At the DFT-PBEsol level, Re3Ta2 (R-3m, #166) shows a mean density of states in a window of roughly ±0.2 eV centred on E_F of 0.633 states/eV per atom, a Voigt–Reuss–Hill shear modulus of 151.5 GPa, a Young's modulus (Voigt–Reuss–Hill average) of 391.6 GPa, an elastic stiffness constant C11 of 523.7 GPa, an elastic stiffness constant C12 of 232.5 GPa and an elastic stiffness constant C13 of 200.1 GPa.
According to DFT-PBEsol, YCu (Pm-3m, #221) has a mean density of states in a window of roughly ±0.2 eV centred on E_F of 0.578 states/eV per atom, an avg. Fermi velocity v_F of 5.885 10⁵ m/s, a Voigt–Reuss–Hill shear modulus of 38.46 GPa, a Young's modulus (Voigt–Reuss–Hill average) of 99.51 GPa, an elastic stiffness constant C11 of 127.1 GPa and an elastic stiffness constant C12 of 57.08 GPa. In the lab, YCu (Pm-3m) shows a C11 of 113.4 GPa (300 K, experiment quoted from Morris et al. 2004) and a C12 of 48.4 GPa (300 K, experiment quoted from Morris et al. 2004).
At the DFT-PBE level, Pd2CaP2 (I4/mmm, #139) shows a mean density of states in a window of roughly ±0.2 eV centred on E_F of 0.376 states/eV per atom.
According to PW91, Ir2CoTi (P4mm, #99) has a mean density of states in a window of roughly ±0.2 eV centred on E_F of 1.073 states/eV per atom and an avg. Fermi velocity v_F of 2.363 10⁵ m/s.
According to DFT (r2SCAN), RuCuNb2 (P4/mmm) has a mean density of states in a window of roughly ±0.2 eV centred on E_F of 0.749 states/eV per atom, an avg. Fermi velocity v_F of 3.229 10⁵ m/s, a Voigt–Reuss–Hill shear modulus of 48.28 GPa, a Young's modulus (Voigt–Reuss–Hill average) of 134.3 GPa, an elastic stiffness constant C11 of 264.1 GPa and an elastic stiffness constant C12 of 172.4 GPa.
At the WC level, VC2 (P6/mmm) (on the lattice of VB2) shows a mean density of states in a window of roughly ±0.2 eV centred on E_F of 0.665 states/eV per atom, an avg. Fermi velocity v_F of 5.463 10⁵ m/s and a largest local magnetic moment (spin contribution) of 0.000 μB.
At the PBEsol+SOC level, hcp Zr shows a mean density of states in a window of roughly ±0.2 eV centred on E_F of 1.008 states/eV per atom and an avg. Fermi velocity v_F of 3.363 10⁵ m/s.
At the DFT-PBE level, MoWN2 (Pmm2, #25) shows a mean density of states in a window of roughly ±0.2 eV centred on E_F of 0.515 states/eV per atom and an avg. Fermi velocity v_F of 5.528 10⁵ m/s.
According to PW91, In2La (P63/mmc, #194) (in the unit cell of SrIn2) has a mean density of states in a window of roughly ±0.2 eV centred on E_F of 0.697 states/eV per atom.
At the DFT (r2SCAN) level, Rh2AgRu (P3m1, #156) (in the unit cell of RuAgCu2) shows a mean density of states in a window of roughly ±0.2 eV centred on E_F of 1.202 states/eV per atom, an avg. Fermi velocity v_F of 3.366 10⁵ m/s, a Drude ħω_p (rms average over x, y and z) of 6.313 eV, an in-plane Drude plasma frequency of 6.980 eV, an unscreened plasma frequency along c of 4.702 eV and a direction-averaged resistivity scaling figure of merit (ρ_0λ) of 6.076 10⁻¹⁶ Ω m².
At the DFT (r2SCAN) level, Ag2Sn (Fm-3m) shows a mean density of states in a window of roughly ±0.2 eV centred on E_F of 0.381 states/eV per atom and an avg. Fermi velocity v_F of 11.55 10⁵ m/s.
According to DFT-PBE, Ga2Ti (P6/mmm, #191) has a mean density of states in a window of roughly ±0.2 eV centred on E_F of 0.880 states/eV per atom, an avg. Fermi velocity v_F of 2.697 10⁵ m/s, a spin polarisation near the Fermi level of 28.42 % and a largest local magnetic moment (spin contribution) of 0.229 μB.
At the DFT-PBE level, Ga3Nb (I4/mmm, #139) shows a mean density of states in a window of roughly ±0.2 eV centred on E_F of 0.158 states/eV per atom and an avg. Fermi velocity v_F of 3.512 10⁵ m/s.
At the DFT (r2SCAN) level, BaPd2SbBi (Pmm2, #25) shows a mean density of states in a window of roughly ±0.2 eV centred on E_F of 0.519 states/eV per atom.
At the DFT-PBEsol level, B2 CdLa shows a mean density of states in a window of roughly ±0.2 eV centred on E_F of 1.288 states/eV per atom, an avg. Fermi velocity v_F of 3.345 10⁵ m/s, a Voigt–Reuss–Hill shear modulus of 18.69 GPa, a Young's modulus (Voigt–Reuss–Hill average) of 49.93 GPa, an elastic stiffness constant C11 of 59.36 GPa and an elastic stiffness constant C12 of 46.30 GPa.
According to DFT (r2SCAN), NaNS3 (R-3c, #167) has a mean density of states in a window of roughly ±0.2 eV centred on E_F of 0.095 states/eV per atom.
At the MS2 level, CuIr (P4/mmm, #123) shows a mean density of states in a window of roughly ±0.2 eV centred on E_F of 1.473 states/eV per atom and an avg. Fermi velocity v_F of 3.487 10⁵ m/s.
According to RPBE, Pt2Si (I4/mmm, #139) has a mean density of states in a window of roughly ±0.2 eV centred on E_F of 0.256 states/eV per atom and an avg. Fermi velocity v_F of 10.42 10⁵ m/s.
According to DFT-PBEsol, TiAgCuRu (P4mm) (on the lattice of TiAgCuAl) has a mean density of states in a window of roughly ±0.2 eV centred on E_F of 0.814 states/eV per atom, an avg. Fermi velocity v_F of 3.203 10⁵ m/s, a Drude ħω_p (rms average over x, y and z) of 4.780 eV, an in-plane Drude plasma frequency of 5.315 eV, an unscreened plasma frequency along c of 3.472 eV and a direction-averaged resistivity scaling figure of merit (ρ_0λ) of 9.292 10⁻¹⁶ Ω m².
At the DFT-PBEsol level, Al3NiCoRu (P4mm, #99) (in the unit cell of RuIrNiAl3) shows a mean density of states in a window of roughly ±0.2 eV centred on E_F of 0.424 states/eV per atom.
At the DFT (LDA) level, a sheet of VS2 (two layers, turned 180°, S over V) shows a mean density of states in a window of roughly ±0.2 eV centred on E_F of 0.959 states/eV per atom, a largest local magnetic moment (spin contribution) of 0.000 μB and a spin polarisation near the Fermi level of -8.46 %.
At the DFT (LDA) level, WP (P-6m2, #187) shows a mean density of states in a window of roughly ±0.2 eV centred on E_F of 0.371 states/eV per atom, an avg. Fermi velocity v_F of 6.962 10⁵ m/s, a Drude ħω_p (rms average over x, y and z) of 6.071 eV, an in-plane Drude plasma frequency of 5.681 eV, an unscreened plasma frequency along c of 6.785 eV and a direction-averaged resistivity scaling figure of merit (ρ_0λ) of 10.21 10⁻¹⁶ Ω m².
According to PBE+D3(BJ), LiAgGe (P63mc) (on the lattice of LiGaGe) has a mean density of states in a window of roughly ±0.2 eV centred on E_F of 0.372 states/eV per atom.
According to DFT-PBEsol, AlIrAgTi (F-43m, #216) (in the unit cell of TiRuIrAl) has a mean density of states in a window of roughly ±0.2 eV centred on E_F of 0.822 states/eV per atom and an avg. Fermi velocity v_F of 2.812 10⁵ m/s.
According to DFT-PBEsol, fcc Hf has a mean density of states in a window of roughly ±0.2 eV centred on E_F of 1.425 states/eV per atom, an avg. Fermi velocity v_F of 4.777 10⁵ m/s, a Drude ħω_p (rms average over x, y and z) of 6.599 eV and a direction-averaged resistivity scaling figure of merit (ρ_0λ) of 5.906 10⁻¹⁶ Ω m².
At the DFT-PBEsol level, L21 InCu2Lu shows a mean density of states in a window of roughly ±0.2 eV centred on E_F of 0.334 states/eV per atom, an avg. Fermi velocity v_F of 7.151 10⁵ m/s, a Voigt–Reuss–Hill shear modulus of 46.39 GPa, a Young's modulus (Voigt–Reuss–Hill average) of 121.2 GPa, an elastic stiffness constant C11 of 143.5 GPa and an elastic stiffness constant C12 of 84.64 GPa.
According to LDA (VWN), NiZr2 (I4/mcm, #140) has a mean density of states in a window of roughly ±0.2 eV centred on E_F of 1.030 states/eV per atom.
According to vdW-DF-cx, RuIr (P-6m2) has a mean density of states in a window of roughly ±0.2 eV centred on E_F of 0.900 states/eV per atom.
At the PBE+rVV10L level, a freestanding sheet of HfSeTe shows a mean density of states in a window of roughly ±0.2 eV centred on E_F of 0.226 states/eV per atom.
At the DFT-PBE level, the (100) surface of SnBi (I-4m2) (9.3 Å film) shows a mean density of states in a window of roughly ±0.2 eV centred on E_F of 0.512 states/eV per atom.
According to rev-vdW-DF2, CrMoTe4 (P-6m2, #187) (+0.75% [11-20]/[1-100] shear strain) has a mean density of states in a window of roughly ±0.2 eV centred on E_F of 0.410 states/eV per atom, a spin polarisation near the Fermi level of 67.45 %, a largest local magnetic moment (spin contribution) of 2.308 μB, a strain-induced change in total energy of 0.130 meV per atom and a shearing stress (τ) of 0.233 GPa.
According to DFT (r2SCAN), Al2LaSb2 (P-3m1, #164) has a mean density of states in a window of roughly ±0.2 eV centred on E_F of 0.593 states/eV per atom, a Drude ħω_p (rms average over x, y and z) of 4.764 eV, an in-plane Drude plasma frequency of 5.225 eV, an unscreened plasma frequency along c of 3.675 eV, a direction-averaged resistivity scaling figure of merit (ρ_0λ) of 14.31 10⁻¹⁶ Ω m² and a ρ_0λ within the basal plane of 11.95 10⁻¹⁶ Ω m².